DFT results

We ran DFT-r2SCAN on CuZr2Sb3 [P-4m2, no. 115] and found that its atomic volume is 22.2 Å³/atom. As measured, CuZr2Sb3 (P-4m2) has a volume of 22.51 Å³/atom (diffraction).

When ReW [Pm-3m, no. 221] is calculated with PET-OMat-S (machine-learned potential), the atomic volume is 15.6 Å³/atom.

When HgWF6 [R-3] is calculated with DFT-r2SCAN, the atomic volume is 20.4 Å³/atom.

When AcOI [P4/nmm, no. 129] is calculated with DFT-PBE, the atomic volume is 31.9 Å³/atom.

We ran PBE+D3(BJ) on GaNbSe4 [P2/m] and found that its atomic volume is 22.1 Å³/atom.

We ran r²SCAN+U on Fe2SbO6 [C2] and found that its atomic volume is 10.7 Å³/atom.

When SnSi3 [P3m1, no. 156] (under biaxial strain of -2% in the (0001) plane) is calculated with DFT-PBE, the atomic volume is 23.2 Å³/atom.

We ran DFT-r2SCAN on YPtGa [Pnma] and found that its atomic volume is 19.4 Å³/atom.

We ran SevenNet-l3i5 (machine-learned potential) on BiAgCs2Cl6 double perovskite (under 2 GPa pressure) and found that its atomic volume is 30.7 Å³/atom. Measurements on BiAgCs2Cl6 (Fm-3m) at ambient pressure find a volume of 31.43 Å³/atom (293 K, diffraction).

When InBPSb [R3m, no. 160] (under biaxial strain of +1.5% in the (0001) plane) is calculated with DFT-PBEsol, the atomic volume is 22.0 Å³/atom.

When pavonite (Bi3AgS5) is calculated with DFT-PBEsol, the atomic volume is 24.0 Å³/atom. In the lab, it shows a volume of 24.56 Å³/atom (293 K, diffraction).

We ran DFT-PBEsol on Ga2Y [P6/mmm, no. 191] (under biaxial strain of -1.5% in the (11-20) plane) and found that its atomic volume is 19.8 Å³/atom. In experiments on unstrained Ga2Y (P6/mmm), the volume is 21.05 Å³/atom (diffraction).

We ran DFT-PBE on W2CSi [P-6m2, no. 187] and found that its atomic volume is 12.6 Å³/atom.

When HfSnS3 [Cmc21] is calculated with r²SCAN+rVV10, the atomic volume is 22.9 Å³/atom. In the lab, HfSnS3 (Pnma) shows a volume of 23.42 Å³/atom (diffraction).

When Nb2HfN3 [I4/mmm, no. 139] is calculated with DFT-PBEsol, the atomic volume is 10.8 Å³/atom.

When alpha-quartz SiO2 [P3121] (+0.5% biaxial strain in the (0001) plane) is calculated with DFT-PBE, the atomic volume is 13.5 Å³/atom. When unstrained SiO2 (P3121) is measured, the volume is 12.62 Å³/atom (diffraction).

We ran rev-vdW-DF2 on Bi2OS2 [P4/nmm, no. 129] and found that its atomic volume is 22.0 Å³/atom.

We ran r²SCAN+rVV10 on La6Ge2I5Br2 [C2/m, no. 12] and found that its atomic volume is 36.9 Å³/atom.

We ran DFT-r2SCAN on Mo2TaNb [Fm-3m, no. 225] and found that its atomic volume is 16.7 Å³/atom.

We ran DFT-r2SCAN on Mo3Ta [Pm-3m, no. 221] and found that its atomic volume is 16.6 Å³/atom.

When FeO2H [P2_1/c, no. 14] is calculated with r²SCAN+U, the atomic volume is 8.1 Å³/atom. Measurements on FeO2H (Cmc21) find a volume of 9.32 Å³/atom (diffraction).

When CaCN2 [R-3m, no. 166] is calculated with DFT-r2SCAN, the atomic volume is 14.6 Å³/atom. In experiments on it, the volume is 14.54 Å³/atom (diffraction).

When Sn7Sc2 [Immm, no. 71] is calculated with DFT-r2SCAN, the atomic volume is 25.1 Å³/atom.

We ran DFT-HSE06 on ZnNaAs [P-6m2, no. 187] and found that its atomic volume is 23.1 Å³/atom.

We ran r²SCAN+rVV10 on EuSe2 [I4/mcm, no. 140] and found that its atomic volume is 25.5 Å³/atom.

We ran PET-MAD-S 1.6 (machine-learned potential) on α-Zr2N2S (under biaxial strain of +2% in the (0001) plane) and found that its atomic volume is 15.0 Å³/atom. When unstrained Zr2N2S (P-3m1) is measured, the volume is 14.43 Å³/atom (diffraction).

When PaNaO3 [R-3, no. 148] is calculated with DFT-PBEsol, the atomic volume is 15.7 Å³/atom.

We ran TPSS on zinc-blende CdS [F-43m] and found that its atomic volume is 26.2 Å³/atom. In the lab, CdS (F-43m) shows a volume of 24.81 Å³/atom (diffraction).

We ran DFT-r2SCAN on Ba3Mn2O8 [R-3m] and found that its atomic volume is 15.6 Å³/atom. When Ba3Mn2O8 (R-3m) is measured, the volume is 15.53 Å³/atom (295 K, diffraction).

We ran MEAM (force field) on fcc Al (uniaxially strained by -1% along [110]) and found that its atomic volume is 16.5 Å³/atom. In experiments on unstrained Al (Fm-3m), the volume is 16.41 Å³/atom (diffraction).

We ran PET-MAD-S 1.6 (machine-learned potential) on tetragonal ZrO2 and found that its atomic volume is 11.3 Å³/atom. When it is measured, the volume is 11.16 Å³/atom (diffraction).

We ran DFT-r2SCAN on W2MoTaCN3 [P3m1, no. 156] and found that its atomic volume is 10.3 Å³/atom.